cesium bismuth telluride (CsBi4Te6) (space group C2/m, no. 12), (100) plane strained biaxially by -1% by HSE06 → theoretical Eg^dir 0.789 eV, reciprocal of the direction-averaged inverse hole effective mass 0.152 m_e, strain energy per atom 1.503 meV atom⁻¹, half-trace of the in-plane stress tensor (compression negative) -0.661 GPa; vs experiment: unstrained CsBi4Te6 (C2/m): band gap 0.1 eV (powder, 295 K, infrared diffuse reflectance)
Ti4Ir7Sn6 (space group Im-3m, no. 229) by r2SCAN → nearest-neighbour Ir–Sn distance 2.60 Å, nearest-neighbour Ti–Ir distance 2.98 Å
C13H14FNO2S2Si (space group P-1, no. 2) by r²SCAN+rVV10 → ΔE_hull 390 meV atom⁻¹, cohesive energy Ec 4.71 eV atom⁻¹, crystal density 1.47 g cm⁻³
Ba2Sn3O8 (space group C2/m, no. 12), 300 K by r2SCAN → frequency at which the normalised accumulated lattice thermal conductivity reaches 50% 50 cm⁻¹, frequency at which the normalised accumulated lattice thermal conductivity reaches 90% 140 cm⁻¹
Ca3PtSn3Ge2 (space group P-62m, no. 189) by r2SCAN → elastic constant C11 79.7 GPa, elastic constant C12 70.5 GPa, elastic constant C13 33.3 GPa, elastic constant C33 128 GPa, elastic constant C44 30.6 GPa
Sc4Ag3Sn (space group P4/mmm, no. 123) by r2SCAN → elastic constant C11 141 GPa, elastic constant C12 43.7 GPa, elastic constant C13 74.1 GPa, elastic constant C33 111 GPa, elastic constant C44 53.1 GPa, elastic constant C66 19.8 GPa
CsRbVS3 (space group C2/m) by r²SCAN+rVV10 → density-of-states mass of conduction electrons 3.5 m_e, effective conduction band density of states (300 K) 1.6e+20 cm^-3, energy separation to the next conduction band 0.39 eV, hole effective mass 4.7 m_e, density of states effective mass of holes 8.9 m_e, effective density of states at the valence band edge at 300 K 6.7e+20 cm^-3
Ba2Sr3Ge4 (space group P21/c, no. 14) by r2SCAN → worst-axis resistivity scaling figure of merit ρ0 × λ 128 ×10⁻¹⁶ Ω m², current spin polarization 1 %
C16H16O4S (space group P-1, no. 2) by r²SCAN+rVV10 → average Bader volume per C atom 10.2 Å³, average Bader volume per H atom 6.0 Å³, average Bader volume per O atom 17.3 Å³, average Bader volume per S atom 6.8 Å³
Ag2MgMnO4 (space group P2/m, no. 10), 600 K by r²SCAN+U → intragrain lattice thermal conductivity along a for a grain size of 100 nm 6.1 W/(m·K), b-axis lattice thermal conductivity of a single 100 nm grain 11 W/(m·K), lattice thermal conductivity κL of an individual 100 nm crystallite along the c axis 7.2 W/(m·K)
V2O3(SeO3)2 (space group P21/c) by DD-RSH-CAM with spin-orbit coupling → theoretical difference between the lowest direct and fundamental band gaps (E_dir − Eg) in DD-RSH-CAM 0.00 eV
AlB2N3, O-for-N substitution in a sheet, x_O = 8.33% by HSE06 → thickness d from the bottommost to the topmost atom 0.000 Å, mean dopant-site bond length (CN = 2) 1.488 Å, relative variation of the area per atom -0.255 %
Cs2PbCl2At2 (space group I4/mmm) by BEEF-vdW → frequency of the lowest Γ-point optical mode (negative values denote imaginary frequencies) 22.21 cm⁻¹
CaCu2S2 (space group Pnma, no. 62) by r²SCAN shifted to the HSE06 gap → real part of the refractive index for E ∥ a at 589 nm 3.04, RI at 589 nm (along b) 3.11, refractive index along the c axis at 589 nm 3.09
V12Ge3As (space group Pmmm) by r2SCAN → principal component of the electric field gradient at the arsenic site -0.40 ×10²¹ V/m², EFG asymmetry parameter η at the As site 0.63, As quadrupolar coupling constant CQ (absolute value) 2.98 MHz, position of the highest-frequency peak in the arsenic NQR spectrum 1.58 MHz
Y5MgRu4 (space group P4/mmm, no. 123) by r2SCAN → reflectivity (450 nm) 42 %, reflectivity (550 nm) 46 %, reflectivity (633 nm) 53 %, reflectivity (650 nm) 55 %
CsTlGeO4 (space group P21/m) by r2SCAN → density-of-states mass of conduction electrons 0.46 m_e, effective conduction band density of states (300 K) 7.9e+18 cm^-3, energy separation to the next conduction band 1.86 eV, hole effective mass 3.1 m_e, density of states effective mass of holes 6.1 m_e, effective density of states at the valence band edge at 300 K 3.8e+20 cm^-3
MgPb2HgTe4 (space group P2/m, no. 10) by PET-OMat-S (machine-learned potential) (remark: without LO-TO splitting) → highest-frequency Γ mode without LO–TO splitting 165 cm⁻¹
NbNiCuAl (space group P63mc, no. 186) by LDA → DOS near EF (about ±0.2 eV) 0.509 states/eV per atom
Y8Sn3Te4S (space group R-3m) by r²SCAN+rVV10 → reflectivity (450 nm) 33 %, reflectivity (550 nm) 36 %, reflectivity (633 nm) 36 %, reflectivity (650 nm) 36 %
Y2V2Si3O12 (space group I-42d, no. 122) by r²SCAN+U+rVV10 (remark: the magnetic order is undecided) → net magnetization 0.00 μ_B/atom
ZB gallium arsenide, vacancy–vacancy defect pair (Vac_Ga–Vac_As) by HSE06 (remark: v_As can rearrange into a lower defect; v_Ga can rearrange into a lower defect) → pairing energy (Fermi level at the valence band maximum, positive if bound) 1.98 eV, pairing energy (Fermi level in the middle of the gap, positive if bound) 2.10 eV, pairing energy (Fermi level at the conduction band minimum, positive if bound) 0.82 eV, pairing energy (neutral defects, positive if bound) 2.99 eV
AgZn2AlTe4 (space group I-42m, no. 121) by r²SCAN and r²SCAN+rVV10 (remark: signs depend on the cell's orientation) → linear electrooptic coefficient r41 (electronic only) 3.51 pm/V, linear electrooptic coefficient r63 (electronic only) 3.50 pm/V
HfSc3Co2 (space group Fmm2, no. 42) by r2SCAN → frequency of the lowest Γ-point optical mode (negative values denote imaginary frequencies) 102.7 cm⁻¹
V6CrSi (space group Pm-3, no. 200) by r2SCAN → max. atomic moment 1.74 μB, spontaneous magnetization 0.02 T, absolute DOS spin polarization at EF 6 %, magnetic energy difference ΔE = E_other − EFM (lowest-energy other order) 88 meV per magnetic atom
PON (space group I212121), (100) surface by r²SCAN+rVV10 → surface ionisation energy 8.72 eV
Ra3PuSe7 (space group Imm2) by r²SCAN+rVV10 → magnitude of the Pu spin magnetic moment with spin-orbit coupling 4.04 μB
La4CoInBi (space group Cmcm) by r2SCAN → bare Drude plasma energy 2.42 eV, smallest principal Drude plasma energy ħω_p 1.98 eV, energy of the lowest plasmon mode 10.64 eV, solar absorptance αs (opaque) 50 %, visible light transmission (VLT) through a 10 nm film 32 %, spectral width of the hyperbolic regime 0.00 eV
HfTi2O(110) surface (space group Cmmm, no. 65), top layer a half-occupied layer of O, then Ti by r2SCAN → azimuthally averaged tensile surface stress 1.2 N/m
Ni3IrSi2 (space group Pmc21, no. 26), Ir-193 Mossbauer data by r2SCAN → isomer shift (IS) at the Ir site relative to Ir metal -0.94 mm/s
TiFe6P4 (space group P-6m2, no. 187) by r2SCAN → free-carrier plasma frequency 0.96 eV, square root of the mean-square Fermi velocity 1.49 ×10⁵ m/s, ρλ 85.2 ×10⁻¹⁶ Ω m², lowest plasma frequency ωp 0.94 eV, max. plasma freq. 1.00 eV, ρλ along the most favorable axis 77.1 ×10⁻¹⁶ Ω m²
tin monoxide (SnO) (space group Pmn21, no. 31), strained +1.8% in shear between [001] and [010] by rev-vdW-DF2 → reciprocal of the direction-averaged inverse hole effective mass 0.883 m_e, strain energy per atom 0.249 meV atom⁻¹, shearing stress (τ) 0.235 GPa